DFT results

Compound	Symmetry	Case	measured	Method	Remark	Result
CaScRh2	P4/mmm	-	-	r2SCAN	-	single-crystal elastic constant C11 172 GPa; single-crystal elastic constant C12 70.8 GPa; single-crystal elastic constant C13 70.2 GPa; single-crystal elastic constant C33 155 GPa; single-crystal elastic constant C44 39.4 GPa; single-crystal elastic constant C66 37.4 GPa
U2RuC2	I4/mmm	-	-	r2SCAN	doubtful	ΔHf -0.37 eV per atom
Li2YScAg2In2	P-4m2	-	-	r2SCAN	-	volume per atom 19.3 Å³ per atom
Li2O2	Pnma	electrons	-	HSE06 with spin–orbit coupling	-	max. power factor/τ (T = 300 K) 72 ×10¹⁰ W/(m K² s); max. power factor/τ (T = 600 K) 150 ×10¹⁰ W/(m K² s); max. power factor/τ (T = 900 K) 200 ×10¹⁰ W/(m K² s)
ZnAlCrO4	Imma	absolute temperature 300 K	-	r2SCAN+U	-	50% thermal conductivity accumulation frequency at 100 nm grain size 127 1/cm; 90% thermal conductivity accumulation frequency at 100 nm grain size 316 1/cm
Cs3BaSr2Cl9	P-3m1	-	-	r2SCAN+rVV10	-	electron effective mass mn* (density of states) 0.46 m_e; CB effective density of states at 300 K 7.9e+18 per cm³; energy separation to the next conduction band 0.72 eV; hole effective mass mp* 3.4 m_e; DOS effective mass m*_DOS (holes) 9.1 m_e; hole effective density of states (Nv) at 300 K 6.9e+20 per cm³
HfZrAu	P4/mmm	-	-	r2SCAN	-	unscreened intraband plasma energy 3.53 eV; smallest principal Drude plasma energy ħω_p 3.07 eV; lowest plasmon frequency 13.36 eV; percentage of solar radiation absorbed by an opaque slab 43 %; luminous transmittance T_lum for a 10 nm thin film 21 %; spectral width of the hyperbolic regime 0.00 eV
La2O2(O2)	Immm	-	-	r2SCAN	-	average Bader volume of La 18.9 Å³; average Bader volume of O 15.3 Å³
LiAuF4	C2/c	holes	-	r2SCAN with spin–orbit coupling	The holes are so heavy that they may hop rather than move in bands, which the calculation assumes	thermopower at 300 K for a doping level of 1e+18 cm⁻³ 779 uV/K; thermopower at 300 K for a doping level of 1e+19 cm⁻³ 580 uV/K; thermopower at 300 K for a doping level of 1e+20 cm⁻³ 382 uV/K; thermopower at 300 K for a doping level of 1e+21 cm⁻³ 188 uV/K
Mg3As2	Ia-3	-	volume 23.43 Å³/atom (diffraction)	r2SCANh	-	volume per atom 23.5 Å³ per atom
Ti4CoHg3	P4/mmm	lattice fixed to that of Ti4CoZn3	-	HSE12	-	density of electronic states g(E) within roughly 0.2 eV on either side of the Fermi level 0.591 states/eV per atom
C30H41KO6Si	R3m	-	-	r2SCAN+rVV10 shifted to the HSE06 gap	-	n(0) 1.63; high-frequency dielectric constant ε∞ 2.65; refractive index at a wavelength of 589 nm 1.66; birefringence Δn at long wavelengths 0.067; optical anisotropy Δn (589 nm) 0.075; νd 30
Rb4CeAc3S8	R-3m	-	-	r2SCAN+rVV10	-	E_hull 5 meV per atom; crystal binding energy relative to isolated atoms 4.90 eV per atom; crystal density 4.64 g/cm³; ΔEf with SOC -2.163 eV per atom
Rh (110) [Fm-3m] on a MgSiN2 (010) [Pna2_1] substrate	-	-	-	r2SCAN+rVV10 with HSE06 band edges	this method failed a lab check: a barrier's change between two metals on one substrate	ΦBn 3.23 eV; ΦBp 2.35 eV
ScIr/InP (001) Schottky contact	-	-	-	r2SCAN with HSE06 band edges	this method failed its lab check	ΦBn 0.23 eV; ΦBp 1.11 eV
ordered MgS0.5Se0.5	R-3m	P = 2.5 GPa	-	r2SCAN	-	minimum optical phonon frequency ω_min at the Γ point (imaginary modes negative) 149.1 1/cm; average lattice thermal conductivity at 300 K 7.237 W/(m·K); lattice thermal conductivity perpendicular to the c axis at 300 K 7.100 W/(m·K); κph ∥ c at 300 K 7.511 W/(m·K); mean phonon thermal conductivity κph at 300 K, excluding phonon-isotope scattering 7.526 W/(m·K)
Pd8AuGa2	C2/m	-	-	r2SCAN	-	abs. cross section per particle volume (small sphere in water, 400–700 nm) 20 μm²/μm³; abs. cross section per particle volume (small sphere in water, 700–1350 nm) 4.4 μm²/μm³
CaCrFeC2	I-4m2	-	-	r2SCAN	-	abs. cross section per particle volume (small sphere in water, 400–700 nm) 19 μm²/μm³; abs. cross section per particle volume (small sphere in water, 700–1350 nm) 8.1 μm²/μm³
Mg2ZrTiN4	P2/m	-	-	r2SCAN	-	shear modulus G 150 GPa; modulus of elasticity 360 GPa; Poisson coefficient 0.20; crystal density 4.75 g/cm³; bulk modulus 200 GPa; universal anisotropy index A^U 0.43
CsCl2	C2/m	-	-	G0W0+BSE	-	lowest direct exciton binding energy 2.345 eV; excitation energy of the lowest-lying bright excitonic state 3.794 eV
V2Mn3Al	Cmmm	-	-	r2SCAN	doubtful	minimum optical phonon frequency ω_min at the Γ point (imaginary modes negative) 132.9 1/cm
PrYbS3	Cmcm	absolute temperature 600 K	-	r2SCAN	-	median heat-carrier MFP 9.1 nm; median speed of heat-carrying phonons 2.1 km s⁻¹; median phonon lifetime (heat-carrying modes) 4.6 ps
TaZnAl	Amm2	-	-	r2SCAN	-	average Bader volume of Ta 18.0 Å³; average Bader volume of Zn 15.7 Å³
La2Sc4Ge3O2	I4/mmm	-	-	r2SCAN	-	average interband ε₂ between 800 and 2500 nm 16
rock-salt TiN	Fm-3m	-	volume 9.51 Å³/atom (diffraction)	PBE+D3	-	volume per atom 9.3 Å³ per atom
HgCdO2 (100) [C2/m]/Ca3PN (110) [Pm-3m]	-	-	-	r2SCAN+rVV10	-	separation work 1.18 J m-2; shortest interfacial contact distance 2.25 Å
AgAl2PS6	Fdd2	-	-	HSE06	-	ΔHf -0.73 eV per atom
RaBiO3	C2/m	-	-	r2SCAN	-	E_hull 0.0 meV per atom; crystal binding energy relative to isolated atoms 4.39 eV per atom; crystal density 9.38 g/cm³; ΔEf with SOC -1.841 eV per atom
chalcopyrite GaAlAs2	I-42d	Ga vacancy	-	r2SCAN with HSE06 band edges	-	PL FWHM (300 K, hole capture, initial charge -3) 0.23 eV
Ti4NiAg	P4/mmm	+2% (110) biaxial strain, out-of-plane dimension fixed	-	OFR2	-	density of electronic states g(E) within roughly 0.2 eV on either side of the Fermi level 0.748 states/eV per atom
MgHgZnSe3	P3m1	-3% (11-20) biaxial strain	-	HSE06	-	calculated lowest direct band-gap energy E_dir 1.168 eV; strain energy Es 12.82 meV per atom; mean in-plane stress σ∥ (positive = tensile) -2.581 GPa
Na2PbPuSe4	P2/m	-	-	r2SCAN+rVV10	-	E_hull 14 meV per atom; crystal binding energy relative to isolated atoms 3.79 eV per atom; crystal density 6.34 g/cm³; ΔEf with SOC -1.284 eV per atom